Within r2SCAN+U+rVV10, CsSrFe2Br8 (P-1) is found to have a formation energy of -1.3 eV/atom. La2Ag3Al (Fmmm) was studied in r2SCAN, where its interband ε2 (3 eV) equals 6.8 and its interband ε2 (5 eV) equals 5.6. Within r2SCAN+rVV10, orthorhombic TiMgCs2S4 (Fddd) is found to have an energy above hull of 53 meV/atom, a cohesive energy of 4.19 eV/atom and a density of 3.07 g/cm³. CuPdF6 (P-1) was studied in r2SCAN, where its elastic constant (C11) equals 52.8 GPa, its elastic constant (C12) equals 28.4 GPa, its elastic constant (C13) equals 41.4 GPa, its elastic constant (C22) equals 52.2 GPa, its elastic constant (C23) equals 42.2 GPa and its elastic constant (C33) equals 109 GPa. C8H10N2 (P21/c) was studied in HSE06, where its calculated band gap equals 7.6 eV. Within r2SCAN+U with spin–orbit coupling, cubic Sc2Ni2O7 (Fd-3m) (remark: The undoped crystal's own electrons and holes change the coefficient by 10 μV/K or more up to 10¹⁹ per cm³ at 900 K, and the second set's often at heavier doping and lower temperature too. Those values hang on the gap, and on giving electrons and holes the same relaxation time. HSE06 gives these bands a gap of 1.99 eV) is found to have a undoped conductivity over relaxation time (600 K) of 0.00088 ×10¹⁸ per Ω m s and a undoped conductivity over relaxation time (900 K) of 0.038 ×10¹⁸ per Ω m s. Within HSE06, rhombohedral Al4InN2P3 (R3m) (+1% biaxial strain parallel to (10-10)) is found to have a calculated band gap of 0.4 eV. orthorhombic Co3Pr2Ge5 (Ibam) was studied in r2SCAN, where its resistivity times mean free path along worst axis equals 24.6 ×10⁻¹⁶ Ω m² and its spin polarisation of current equals 24 %. Substitutional Mo on the vanadium site in tetragonal PtV2Si2 (P4/mbm) (sublattice concentration 1/12) was studied in PBEsol, where its density of states within about 0.4 eV of the Fermi level equals 0.773 states/eV per atom. Within r2SCAN, orthorhombic PtP2O6 (Pmna) is found to have an electron mass (along a) of 2.3 m_e, an electron mass (along b) of 5.5 m_e and an electron mass (along c) of 21 m_e. Within SCAN, marcasite-type osmium diphosphide is found to have a volume of 15 Å³/atom. When OsP2 (Pnnm) is measured, the volume is 14.64 Å³/atom (diffraction). Within HSE06, rhombohedral Sn6AuCu3 (R-3m) (-3% strain along the [0001] axis, no transverse cell relaxation) is found to have a density of states within about 0.2 eV of the Fermi level of 0.335 states/eV per atom, an energy relative to the unstrained cell of 7.296 meV/atom and a uniaxial stress, positive in tension of -3.798 GPa.